Computed values

| crystal | space group | case | theory | remark | result | lab value |
|---|---|---|---|---|---|---|
| ferroelectric lithium tantalate | R3c | - | HSE06@PBE | - | theoretical largest gap near E_F 5.811 eV; theoretical E_LUMO − E_HOMO 5.811 eV | band gap = 4.7 eV |
| hexagonal Sc2SnB2 | P-6m2 | - | DFT-r2SCAN | the magnetic order is undecided | magnetic moment per atom 0.07 μB per atom | - |
| ZnFe3O6 | R-3 | - | r2SCAN+U | - | largest site-resolved magnetic moment 3.89 μB; μ_0M 0.46 T; magnitude of the spin polarisation P at the Fermi energy 100 %; energy gain of the FM state over the most stable alternative spin configuration -135 meV per magnetic atom | - |
| hexagonal tantalum mononitride | P6_3/mmc | - | DFT-PBEsol | - | mass density 15.51 g/cc; mean NN distance 2.196 angstrom; lattice parameter along the a axis 2.943 angstrom; unit cell dimension c 5.565 angstrom; average Ta-site bond length (6 nearest neighbors) 2.196 angstrom | a = 3.048, c = 4.918 Å (diffraction); TaN (phase not stated): density = 13.8 g/cm³ (given as specific gravity) |
| zinc-blende ZnS | F-43m | - | DFT-PBEsol | - | hole effective mass (harmonic mean over directions) 0.354 m_e; Voigt–Reuss–Hill shear modulus 34.53 GPa; Young's modulus (Voigt–Reuss–Hill average) 90.66 GPa; elastic stiffness coefficient c11 108.6 GPa; elastic stiffness coefficient c12 66.80 GPa | hole mass = 0.59 m_e (zincblende, 300 K), shear modulus = 30.9 GPa (isotropic average of measured elastic constants), Young's modulus = 74.5 GPa (zinc blende), C11 = 104 GPa (cubic, single crystal), C12 = 62.7 GPa (zinc blende) |
| orthorhombic Ca2SnS4 | Ama2 | - | DD-RSH-CAM with spin-orbit coupling | - | theoretical DD-RSH-CAM minimum direct gap minus fundamental gap 0.09 eV | - |
| B11 TiAg | P4/nmm | +3% biaxial strain in the (001) plane | revPBE | - | average volume per atom 18.4 Å3/atom | unstrained TiAg (P4/mmm): volume = 17.17 Å³/atom (diffraction) |
| hexagonal CrBN2 | P-6m2 | - | r2SCAN+rVV10 | - | theoretical band-gap energy 0.00 eV | - |
| Sc2Os3Si | P63/mmc | - | DFT-r2SCAN | - | mass density 11.89 g/cc; energy relative to the most stable decomposition products 106 meV atom⁻¹; crystal binding energy relative to isolated atoms 6.73 eV per atom; N(E_F) 0.74 per eV per atom | - |
| InGaTe2 | - | nanosheet, 180°-twisted bilayer, Te-on-Te stacking | PBE+D3(BJ) | doubtful | E_vac − E_VBM 5.07 eV | - |
| tetragonal In3As2Sb | I-4m2 | - | DFT (LDA) | - | elastic stiffness coefficient c44 33.89 GPa; Poisson's ratio ν_H in the Hill approximation 0.300; Vickers hardness (empirical model) 3.897 GPa; longitudinal acoustic velocity (polycrystalline average) 3.931 km s⁻¹; v_t (polycrystal) 2.099 km s⁻¹; Θ_D (elastic) 226.9 K | - |
| monoclinic YBr4O(ClO2) | Pc | - | DFT-r2SCAN | - | high-frequency dielectric constant ε_∞ 4.09 | - |
| rhombohedral LiBiTe2 | R-3m | - | rev-vdW-DF2 | - | magnetic moment per atom 0.00 μB per atom | - |
| Ru: the Ru(0001) surface with 1 O and 2 H added, structure 8c3b46 | - | - | PBEsol | - | energy referenced to the starting point -1.31 eV | - |
| triclinic HB4O5F3 | P1 | - | DFT-r2SCAN | - | mass density 2.55 g/cc; crystal binding energy relative to isolated atoms 5.89 eV per atom | - |
| MnFePt2 | Pmmm | - | DFT-r2SCAN | - | largest site-resolved magnetic moment 3.96 μB; μ_0M 0.00 T; magnitude of the spin polarisation P at the Fermi energy 0.0 %; energy gain of the FM state over the most stable alternative spin configuration -134 meV per magnetic atom | - |
| orthorhombic Ca2CdAs2 | Cmc2_1 | - | DFT-r2SCAN | without LO-TO splitting | ω_max(Γ) 242 cm-1 | - |
| rhombohedral GaAlAs2 | R-3m | - | PET-OMat-S (machine-learned potential) | - | average volume per atom 19.2 Å3/atom | - |
| tetragonal TlPb2TaSe5 | I4/mcm | - | DFT-r2SCAN | - | average volume per atom 28.8 Å3/atom | - |
| orthorhombic GaOF | Pmmn | - | r2SCAN+rVV10 | - | mass density 5.46 g/cc; energy relative to the most stable decomposition products 65 meV atom⁻¹; crystal binding energy relative to isolated atoms 4.69 eV per atom | - |
| triclinic SrTiCl6 | P1 | - | r2SCAN+rVV10 | - | E_form -2.25 eV per atom | - |
| rhombohedral HfOSe | R-3m | - | DFT-HSE06 | - | theoretical band-gap energy 2.35 eV | - |
| antiperovskite Ti3InC | Pm-3m | - | PET-OMAD-S (machine-learned potential) | - | average volume per atom 14.8 Å3/atom | - |
| tetragonal tin(IV) sulfide | I-42d | spin-unpolarized | DFT-PBE | - | theoretical minimum direct band gap 1.90 eV | SnS2 (CdI2 type (C6), P-3m1): smallest direct gap = 2.88 eV (direct transition, optical absorption) |